- CsMnO<sub>6</sub>At (P312, trigonal), neutral vacancy on the O sublattice, 27-atom simulation cell: HSE06 calculated widest gap near the Fermi level 1.782 eV, calculated gap between filled and empty levels 1.782 eV, net spin moment of the cell 7 μB, largest spin moment on one atom 2.905 μB
- In4Ga3P7 (R3m), As substituting for P (site 7 of 7), 1 in 21: HSE06 calculated widest gap near the Fermi level 1.344 eV, calculated gap between filled and empty levels 1.344 eV
- LaY<sub>5</sub>Ta<sub>2</sub>O<sub>14</sub> (P1, triclinic), small pair separation: vdW-DF-C09 calculated widest gap near the Fermi level 3.578 eV, calculated gap between filled and empty levels 3.578 eV
- ordered Rb<sub>1.5</sub>K<sub>0.5</sub>ZnGe (Pm, monoclinic), neutral vacancy on the Ge sublattice (site 2 of 2), 32-atom simulation cell: r2SCAN calculated widest gap near the Fermi level 0.293 eV
- InAl<sub>2</sub>BP<sub>4</sub> (Pm, monoclinic), neutral In antisite on the B site, 32-atom simulation cell: HSE06 calculated widest gap near the Fermi level 1.577 eV, calculated gap between filled and empty levels 1.577 eV
- Ba₂HFBr₂ (P-4m2, tetragonal), Se substituting for Br, substitution level 1/8: r2SCAN calculated widest gap near the Fermi level 3.273 eV, calculated gap between filled and empty levels 0.462 eV
- Ga<sub>2</sub>Al<sub>4</sub>P<sub>3</sub>As<sub>3</sub> (Pmm2, orthorhombic), substitutional In impurity at the Ga site (next to 2 As and 2 P), 1/4 substitution: r2SCANh calculated widest gap near the Fermi level 2.112 eV, calculated gap between filled and empty levels 2.112 eV
- copper metasilicate (CuSiO<sub>3</sub>) (Pmma, orthorhombic), substitutional Li impurity at the Si site, Li doping level: 12.5%: r2SCAN+D3(BJ)-ATM (remark: not the ground state; doubtful: the result may have an error that comes from the set-up or the analysis) calculated widest gap near the Fermi level 0.390 eV; vs measured: undoped CuSiO3 (dehydrated dioptase, R-3): band gap 3.52 eV (powder, 300 K, UV-VIS reflectance)